## In0.375Ga0.625As/Al0.625Ga0.375As0.5Sb0.5 heterostructure, coherently strained to (001)-oriented In0.125Al0.875As
HSE06+SOC results
conduction band offset of Al0.625Ga0.375As0.5Sb0.5 with respect to In0.375Ga0.625As: 0.692 eV
valence band offset of In0.375Ga0.625As with respect to Al0.625Ga0.375As0.5Sb0.5: -0.192 eV
computed energy gap of In0.375Ga0.625As: 0.788 eV
computed energy gap of Al0.625Ga0.375As0.5Sb0.5: 1.29 eV

## Br5CaMnTl in C2/c
r²SCAN+U+rVV10 results
E_f: -1.52 eV atom⁻¹

## La2Ni4GaGe3 in P-4m2
DFT-r2SCAN results
unscreened Drude plasma frequency ħω_p: 4.04 eV
minimum unscreened plasma energy over polarizations: 3.01 eV
lowest plasmon energy ħω_pl: 14.67 eV
plasmonic quality factor −ε_1/ε_2 at 633 nm: 0.22
solar absorptance of an opaque sample: 43 %
luminous transmittance T_lum for a 10 nm thin film: 36 %

## amorphous hafnium tantalum tellurium oxide (Te/(Hf+Ta+Te) = 0.36, Ta/(Hf+Ta+Te) = 0.27)
r²SCAN+rVV10 results
remark: a learned potential made the glass
mass per unit volume: 7.191 g/cm3
E: 80.482 GPa
⟨CN_cation⟩: 5.406
bond length averaged over all bonds: 2.031 Å
energy of formation: -2.605 eV atom⁻¹

## Na3Tl3FeO8 in C2/m
DFT-r2SCAN results
O 2p electron count per atom (filled states): 5.0
VBM-referenced center of mass of the occupied O 2p partial DOS: -2.51 eV

## Tl2SbBi in I-42d
DFT-PBEsol results
mean atomic volume: 38.5 Å^3/atom

## LaO9V3 in P21/m
DFT-r2SCAN results
static dielectric constant ε_0: 13.9

## NbWGe2Si2 in P4mm
PET-OMAD-S (machine-learned potential) results
E_f: -0.35 eV atom⁻¹

## F3K2O4SSb in P212121
DFT-r2SCAN results
mean atomic volume: 16.3 Å^3/atom
experimental value: volume 16.38 Å³/atom (diffraction)

## HfMn4Ti5 in P4/mmm
DFT-r2SCAN results
L* (CIELAB colour): 75
redness (a*): 1
b* coordinate in CIELAB colour space: -1
colour coordinate C* (CIELAB): 1

## Dy5Ni2Sb in I4/mcm
DFT-r2SCAN results
Dy RMS displacement per axis at 298 K: 0.118 Å
Ni RMS displacement per axis at 298 K: 0.116 Å
Sb RMS displacement per axis at 298 K: 0.096 Å

## O3SrZr in P4mm
DFT-r2SCAN results
remark: without LO-TO splitting
highest optical phonon frequency at Γ: 562 cm-1

## Au3Cu2 in Immm, (001) slab, film thickness 22.5 Å
DFT-PBEsol results
near-Fermi-level density of states (DOS, window half-width ≈ 0.2 eV): 0.298 states/eV per atom

## BCoO3 in R-3c, temperature: 300
DFT-HSE06 results
lattice thermal conductivity along the c axis at 300 K (BTE, HSE06): 66.18 W/m-K

## AlSnY2 in Amm2
DFT-r2SCAN results
unscreened Drude plasma frequency ħω_p: 3.16 eV
minimum unscreened plasma energy over polarizations: 1.70 eV
lowest plasmon energy ħω_pl: 13.58 eV
solar absorptance of an opaque sample: 54 %
luminous transmittance T_lum for a 10 nm thin film: 31 %
spectral extent of optical hyperbolicity: 0.00 eV

## Rb2YAcS4 in P2/m
r²SCAN+rVV10 results
m_h* (8° from a): 0.68 mₑ
m_h* (∥ b): 1.4 mₑ
effective hole mass along a direction tilted 8° from the normal to the a–b plane: 3.9 mₑ

## MgNi2Pr2 in P4/mbm
r²SCAN, from the Fermi surface results
directionally averaged Drude plasma energy: 3.20 eV

## CaCu3Se3 in R-3, Sc substituting for Ca, 1 in 4
DFT-PBEsol results
substitution energy E_sub: -0.24 eV

## GeO4Sr2 in Pna21, substitutional Cl impurity at the O site (Cl_O), lattice site 4a (0.14 0.33 0.61), growth environment most favourable for its incorporation
r²SCAN with HSE06 band edges results
formation energy for E_F in the middle of the band gap: 1.89 eV

## GeTi2 in P-62m
DFT-r2SCAN results
Eliashberg coupling constant λ: 0.23
Σλ_ν/λ for the three lowest phonon branches (ν = 1–3): 16 %
superconducting critical temperature T_c: 0.00 K
T_c^aniso: 0.00 K
renormalized Sommerfeld coefficient γ_0(1 + λ_ep): 4.5 mJ/(K² mol of formula units)
spin-summed density of states at the Fermi energy: 0.52 per eV per atom

## Ru(NH3)4(HSO3)2 in P21/c
DFT-HSE06 results
computed min. direct gap: 4.53 eV
bandgap calculated with spin–orbit coupling (SOC): 4.49 eV

## Bi2OSr3 in Cmcm, (110) slab
r²SCAN+rVV10 results
surface energy γ: 0.65 J m-2

## cubic La (111)/Sc2Si2O7 (110) stack
r²SCAN+rVV10 results
shortest interatomic distance across the interface: 2.42 Å
dipole-induced potential shift at the interface: 0.06 eV

## F10Gd3Rb in P63mc, T = 300 K
DFT-r2SCAN results
cubic-to-harmonic force ratio in percent at classical thermal displacements: 18
four-phonon share of heat-carrying phonon scattering in per cent: 14
tunnelling contribution as a percentage of thermal conductivity: 29

## double perovskite NbO6Sr2Y, (001) slab, O termination above 2 Sr, from the bulk band edges
DFT-HSE06 results
surface ionization potential: 5.21 eV

## Se2Te6TiZr3 in P2/m
rVV10 results
bulk modulus B_0: 30 GPa

## HfMn4Ti in R3m
DFT-r2SCAN results
logarithmic volume derivative of the magnetic moment: 2.67

## CdGa4P4S in R3m
r²SCAN+SOC results
undoped conductivity σ along lattice vector a divided by scattering time τ at 900 K: 0.00013 ×10¹⁸ per Ω m s
ratio of c-axis electrical conductivity to relaxation time at 900 K without doping: 3.5e-05 ×10¹⁸ per Ω m s

## Ag2Lu2Sn in P4/mbm
DFT-r2SCAN results
modulus of rigidity (G): 38 GPa
E: 100 GPa

## Ag14Eu2Pd3 in R-3m
DFT-r2SCAN results
remark: the magnetic order is undecided
net spin moment: 0.75 Bohr magnetons per atom

## ZrNi2Ga/CdSe (0001)
r²SCAN with HSE06 band edges results
remark: this method failed its lab check
electron injection barrier: -0.52 eV
hole injection barrier: 1.94 eV

## AuBa2Ni2 in Immm
DFT-r2SCAN results
Fermi-level density of states g(E_F) in the presence of SOC: 0.66 per eV per atom